First-principles data

Calculations on the (101) surface of U2SbN2 in I4/mmm (ending in U over N) with r2SCAN meta-GGA yield an outward relaxation of surface U atoms relative to the slab center of -0.18 Å.
Calculations on AlGa₄P₄As in Imm2 with r2SCAN meta-GGA yield a lattice parameter along the a axis of 3.890 Å, a b lattice parameter of 3.890 Å, a c lattice constant of 27.48 Å, a theoretical density of 4.031 g cm⁻³, a mean nearest-neighbor separation of 2.375 Å and a minimum distance from Ga to its nearest neighbors of 2.368 Å.
Calculations on AgInO₂(01-12) deposited on SiC(110) (F-43m) with r2SCAN+rVV10 yield a work of separation W_sep of 2.48 J m-2, a d_min (film–substrate) of 1.65 Å and an interface dipole Δ of -0.849 eV.
Calculations on CrB-type VB with r2SCAN meta-GGA yield an electrical resistivity of a square nanowire 8 nm wide at 300 K (r2SCAN, with any SOC correction) of 22.4 μΩ·cm, a Drude relaxation time at 300 K (r2SCAN, with any spin-orbit correction) of 28.1 fs, a Ziman resistivity ρe-ph at T = 77 K (r²SCAN plus SOC correction, if any) of 0.36 μΩ·cm, a plasma frequency (r2SCAN, with any SOC correction) of 4.15 eV, a temperature coefficient of the phonon-limited resistivity at 300 K (r2SCAN, with any spin-orbit correction) of 0.494 % per K and a ratio of worst-direction to best-direction resistivity in r2SCAN, after any SOC correction of 1.53.
Calculations on BaAuSn in P63/mmc with TASK yield a D(E) averaged from about 0.2 eV below to about 0.2 eV above EF of 0.913 states/eV per atom.
With r2SCAN meta-GGA, we obtain for HfRhIrAl in I-4m2 a cell volume per atom of 15.4 Å³/atom.
Calculations on NiCo₂Si₂ in Pmma with r2SCAN meta-GGA yield an average Bader volume of Co of 11.0 Å3, an average Bader volume of Ni of 11.0 Å3 and an average Bader volume of Si of 11.8 Å3.
Calculations on Zr₂Ge in I4/mcm (compare: mixture) with RPBE yield a RPBE equilibrium volume of 20.55 Å³/atom and a RPBE formation energy of -0.717 eV atom⁻¹.
Calculations on MoTaHf in I4mm with r2SCAN meta-GGA yield a main component Vzz of the EFG tensor at Hf of -11.4 ×10²¹ V/m², a ηQ(Hf) of 0.00, a Hf quadrupolar coupling magnitude of 926 MHz, a highest pure quadrupole resonance frequency of hafnium of 198 MHz, a main component Vzz of the EFG tensor at Ta of 11.2 ×10²¹ V/m² and a ηQ(Ta) of 0.00.
With r2SCAN meta-GGA, we obtain for gamma-Zn₈Au₅ in I-43m an ωp of 5.48 eV, a root-mean-square Fermi velocity of 11.2 ×10⁵ m/s and an interconnect figure of merit ρλ of 19.2 ×10⁻¹⁶ Ω m².
With r2SCAN meta-GGA, we obtain for Pd₁₂SiBi₃ in P4/mmm a bare intraband plasma frequency ħω_p of 3.56 eV, a smallest principal value of unscreened ħω_p of 3.13 eV, a first (lowest) plasmon energy of 13.63 eV, a −Re(ε)/Im(ε) at a wavelength of 633 nm of 0.15, a solar absorptivity of the opaque material of 38 % and a daylight transmittance of a 10 nm film of 14 %.
With r2SCAN meta-GGA, we obtain for Rh₂Ni₇Fe in P-1 a Js of 1.01 T and a spin polarisation P(EF) of -67 %.
Calculations on Al3Ga3S6TeSe2 in Cm (+3% biaxial strain in the (001) plane) with HSE06 hybrid DFT yield a theoretical energy band gap of 1.53 eV.
With r2SCAN meta-GGA, we obtain for Ru2ZrAl in Fm-3m an average Bader charge of Ru of -1.60 e, an average Bader charge of Zr of 1.56 e and an average Bader charge of Al of 1.64 e.
Calculations on a vacant selenium site in SnCdAg₂Se₃S in Cm (site 2a: 0.63 0 0.23) with r2SCAN+rVV10 with HSE06 band edges (remark: further charges may be stable) yield a zero-phonon transition energy for hole capture by the q = +1 defect of 0.46 eV, a relaxation energy for hole capture in charge state +1 of 0.22 eV, an average phonon energy for hole capture in charge state +1 of 14 meV, a S (Huang–Rhys, lower bound) for h⁺ capture at q = +1 of 15.6 and a classical barrier for nonradiative hole capture in charge state +1 of 0.06 eV.
With r2SCAN meta-GGA, we obtain for Eu₂O₃ in C2/m a 5d orbital population per Eu atom (occupied states) of 1.2, an occupied Eu 5d band centre relative to the VBM of -2.95 eV, a 4f orbital population per Eu atom (occupied states) of 6.2, an occupied Eu 4f band centre relative to the VBM of -1.21 eV, a 2p orbital population per O atom (occupied states) of 4.8 and an occupied O 2p band centre relative to the VBM of -2.42 eV.
With DFT (PBEsol), we obtain for Fe₂MoGe in Ama2 a cell volume per atom of 12.7 Å³/atom.
Calculations on amorphous Al₂O₃-SiO₂ (molar ratio 58.7:41.3) with a learned potential yield a mass per unit volume of 2.739 g cm⁻³, an atom density of 81.315 atoms/nm³ and a mean cationic coordination number of 4.320.
Calculations on Pd₃SrGe₂ in Imma with r2SCAN meta-GGA yield an average Bader charge of Sr of 1.41 e, an average Bader charge of Pd of -0.52 e and an average Bader charge of Ge of 0.08 e.
With r2SCAN+rVV10, we obtain for Sn₂MgCs₃Cl₉ in P-3m1 a 5p orbital population per Cs atom (occupied states) of 6.0, an occupied Cs 5p band centre relative to the VBM of -7.78 eV, a 5s orbital population per Sn atom (occupied states) of 1.9, an occupied Sn 5s band centre relative to the VBM of -4.80 eV, a 5p orbital population per Sn atom (occupied states) of 1.4 and a 3p orbital population per Cl atom (occupied states) of 5.6.
Calculations on Cr₁₂Fe₃S₂₀ in P-1 with r2SCAN meta-GGA yield a stiffness coefficient c24 of -5.3 GPa, a stiffness coefficient c25 of 3.8 GPa, a stiffness coefficient c26 of 12.4 GPa, a stiffness coefficient c34 of -1.1 GPa, a stiffness coefficient c35 of 4.3 GPa and a stiffness coefficient c36 of 1.1 GPa.
Calculations on Sb₂Se₃ in P-3m1 (temperature: 600, bands: hse06, doping: 19) with Boltzmann transport at a constant relaxation time (r2SCAN's bands fitted to HSE06's, with spin-orbit coupling) yield a Seebeck coefficient at 600 K and a hole concentration of 10¹⁹ cm⁻³ in the constant relaxation time approximation of 272 uV/K, a conductivity effective mass m*c for 10¹⁹ cm⁻³ p-type doping at 600 K of 0.35 m_e, a Fermi surface complexity factor at a hole concentration of 10¹⁹ cm⁻³ and 600 K of 1.3, a power factor S²σ at optimal hole doping at 600 K for a relaxation time of 10 fs of 56.4 μW/(cm K²), a (S²σ)_max for hole doping along the highest-PF axis (CRTA, τ = 10 fs, T = 600 K) of 59.3 μW/(cm K²) and a ratio of the maximum p-type power factor along the best axis to the worst-axis power factor at the same carrier concentration and 600 K of 1.2.
With r2SCAN meta-GGA, we obtain for Tl₂Pu₆C in Fm-3m a formation enthalpy of -0.36 eV atom⁻¹.
Calculations on AlCs₃Ge₂O₇ in C2/c with r2SCAN meta-GGA yield a cell volume per atom of 19.7 Å³/atom. In experiments on AlCs3Ge2O7 (C2/c), the volume is 19.47 Å³/atom (diffraction).